Simulation summary

Task: estimate the r2SCAN result for Sr$_{2}$Cu$_{4}$GeAs$_{3}$ (space group P$\bar{4}$m2, #115).
Answer: strontium 4d density of states at the Fermi energy per eV per strontium atom 0.18, copper 3d density of states at the Fermi energy per eV per copper atom 0.18, germanium 4s density of states at the Fermi energy per eV per germanium atom 0.025, germanium 4p density of states at the Fermi energy per eV per germanium atom 0.47, arsenic 4s density of states at the Fermi energy per eV per arsenic atom 0.021 and arsenic 4p density of states at the Fermi energy per eV per arsenic atom 0.44

Q: What does r2SCAN give for Ra$_{3}$IrO$_{6}$ (space group C2/m, #12)?
A: The average electron effective mass is 1.80 m₀.

Task: estimate the r2SCAN+D3(BJ) result for FeS (space group P4/nmm) (-2% uniaxial strain along [100]) (remark: without LO-TO splitting).
Answer: top zone-centre optical mode 432 cm-1

Q: What does r2SCAN give for Nd3AgSiS7 (space group P63) (remark: signs depend on the cell's orientation)?
A: The piezoelectric constant d14 is 4.2 pC/N, the piezoelectric constant d15 is 7.3 pC/N, the piezoelectric constant d31 is 4.9 pC/N and the piezoelectric constant d33 is -8.5 pC/N.

Q: What does r2SCAN give for CaSc2Ni3 (space group P4/mmm)?
A: The real part of the dielectric function at 633 nm is -2.7 and the imaginary relative permittivity (2nk) at 633 nm is 8.4.

Task: estimate the r2SCAN result for Ni2Si (space group Pnma).
Answer: coefficient of thermal expansion (CTE) in the a direction at 300 K 11.8 ppm/K, coefficient of linear thermal expansion (CLTE) parallel to b at 300 K 10.1 ppm/K and axial thermal expansivity α$_{c}$ at 300 K 10.9 ppm/K
Experimentally, it has a linear thermal expansion coefficient of 16.5 10⁻⁶/K (298 K) and a linear thermal expansion coefficient of 18.4 10⁻⁶/K (along c, 295 to 1173 K, in situ powder XRD).

Q: What does r2SCAN give for Cu3O4 (space group P21/c)?
A: The density of electronic states at ε$_{F}$ is 0.35 per eV per atom.

Task: estimate the vdW-DF-C09 result for a neutral In vacancy in Ti4InGeC2 (space group P-6m2) (32-atom cell).
Answer: average DOS within approximately ±0.4 eV of the Fermi level 0.523 states/eV per atom